Computed values

## Cu2ZnGeTe3S (Cm)
hybrid DFT (HSE06) results
calculated lowest direct bandgap: 0.70 eV

## platinum ruthenium oxide PtRuO4 (I41md)
hybrid DFT (HSE06) results
calculated lowest direct bandgap: 1.91 eV

## magnesium zirconium sulfide MgZrS3 (P21/m)
hybrid DFT (HSE06) results
calculated lowest direct bandgap: 1.89 eV
calculated electronic band gap Eg with SOC included: 1.88 eV

## Na3SbO3 (I-43m)
DFT (r2SCAN) results
calculated lowest direct bandgap: 3.44 eV
calculated electronic band gap Eg with SOC included: 3.36 eV

## RbKNaFeF6 (F-43m)
r2SCAN+U results
calculated lowest direct bandgap: 3.96 eV

## rubidium molybdenum chloride RbMoCl6 (Cm)
hybrid DFT (HSE06) results
calculated lowest direct bandgap: 1.52 eV

## CH4FrN3 (Pnma)
hybrid DFT (HSE06) results
calculated lowest direct bandgap: 5.05 eV
calculated electronic band gap Eg with SOC included: 5.03 eV
calculated minimum vertical band gap in the presence of SOC: 5.05 eV

## C20H20S4Sn (I-4)
hybrid DFT (HSE06) results
calculated lowest direct bandgap: 4.65 eV
calculated electronic band gap Eg with SOC included: 4.65 eV
calculated minimum vertical band gap in the presence of SOC: 4.65 eV

## ordered Mg0.5Zn0.5S (I-42d)
DFT (r2SCAN) results
calculated lowest direct bandgap: 3.39 eV

## La2OSeF2 (R-3m)
hybrid DFT (HSE06) results
calculated lowest direct bandgap: 4.01 eV
calculated electronic band gap Eg with SOC included: 3.62 eV

## KCa2(HPO4)(H2PO4)3·2H2O (P1)
hybrid DFT (HSE06) results
calculated lowest direct bandgap: 7.27 eV
calculated electronic band gap Eg with SOC included: 7.22 eV

## CoRuAsO6 (P-31c)
r2SCAN+U results
calculated lowest direct bandgap: 0.96 eV

## K2BaNpTe4 (P2/m)
r2SCAN+rVV10 results
calculated lowest direct bandgap: 0.61 eV
calculated electronic band gap Eg with SOC included: 0.46 eV

## SiO2 (Pnnm)
hybrid DFT (HSE06) results
calculated lowest direct bandgap: 7.49 eV
calculated electronic band gap Eg with SOC included: 7.45 eV
lab value: SiO2 (P42/mnm): optical gap = 8.75 eV (single crystal, 290 K, optical absorption threshold); SiO2 (phase not stated): band gap = 9.0 eV (300 K)

## tetragonal tungsten bronze Ba3TiTa4O15 (P4/mbm)
hybrid DFT (HSE06) results
calculated lowest direct bandgap: 3.79 eV
calculated electronic band gap Eg with SOC included: 3.56 eV
calculated minimum vertical band gap in the presence of SOC: 3.78 eV

## CdPb2O2At2 (C2/m)
hybrid DFT (HSE06) results
calculated lowest direct bandgap: 2.73 eV
calculated electronic band gap Eg with SOC included: 1.79 eV
calculated minimum vertical band gap in the presence of SOC: 1.86 eV

## RhSbSe4 (C2/m)
hybrid DFT (HSE06) results
calculated lowest direct bandgap: 0.94 eV
calculated electronic band gap Eg with SOC included: 0.58 eV
calculated minimum vertical band gap in the presence of SOC: 0.89 eV

## KSr4(BO3)3 (Ama2)
hybrid DFT (HSE06) results
calculated lowest direct bandgap: 6.02 eV
lab value: optical gap = 3.91 eV (powder, 298 K, diffuse reflectance)

## Ag2MgSiSe4 (I-42m)
hybrid DFT (HSE06) results
calculated lowest direct bandgap: 1.85 eV
calculated electronic band gap Eg with SOC included: 1.77 eV
ρ_calc: 4.78 g/cm3
ΔE vs. competing phases: 21 meV/atom

## Gd5Si2BO13 (Pm)
hybrid DFT (HSE06) results
calculated lowest direct bandgap: 6.19 eV
calculated electronic band gap Eg with SOC included: 6.02 eV

## gadolinium neptunium chloride GdNpCl6 (C2)
hybrid DFT (HSE06) results
calculated lowest direct bandgap: 3.65 eV

## Tl3IBr2 (Immm)
hybrid DFT (HSE06) results
calculated lowest direct bandgap: 2.56 eV
calculated electronic band gap Eg with SOC included: 2.27 eV
calculated minimum vertical band gap in the presence of SOC: 2.27 eV

## C16H12Mn3N2O16 (P-1)
hybrid DFT (HSE06) results
calculated lowest direct bandgap: 2.67 eV

## CuAlTeS (I212121)
DFT (r2SCAN) results
calculated lowest direct bandgap: 1.18 eV
calculated electronic band gap Eg with SOC included: 1.11 eV

## PbSnTe2 (R3m)
hybrid DFT (HSE06) results
calculated lowest direct bandgap: 1.25 eV
calculated electronic band gap Eg with SOC included: 0.17 eV
calculated minimum vertical band gap in the presence of SOC: 0.54 eV

## potassium tin sulfide KSnS3 (P-1)
hybrid DFT (HSE06) results
calculated lowest direct bandgap: 2.47 eV

## barium zinc uranium oxide Ba2ZnUO6 (Fm-3m)
HSEsol results
calculated lowest direct bandgap: 3.70 eV
calculated electronic band gap Eg with SOC included: 3.34 eV
ρ_calc: 7.81 g/cm3
ΔE vs. competing phases: 18 meV/atom

## C15H9NO4 (P-1)
hybrid DFT (HSE06) results
calculated lowest direct bandgap: 2.37 eV
calculated electronic band gap Eg with SOC included: 2.32 eV

## aluminum sulfide AlS (R3m)
hybrid DFT (HSE06) results
calculated lowest direct bandgap: 3.44 eV
ρ_calc: 2.00 g/cm3
ΔE vs. competing phases: 1 meV/atom

## yttrium copper sulfide YCuS2 (P2/m)
hybrid DFT (HSE06) results
calculated lowest direct bandgap: 2.48 eV
calculated electronic band gap Eg with SOC included: 2.11 eV

## In4P6N12S (Cm)
hybrid DFT (HSE06) results
calculated lowest direct bandgap: 1.73 eV
calculated electronic band gap Eg with SOC included: 1.52 eV

## RbClF4 (C2/c)
hybrid DFT (HSE06) results
calculated lowest direct bandgap: 5.67 eV
calculated electronic band gap Eg with SOC included: 5.64 eV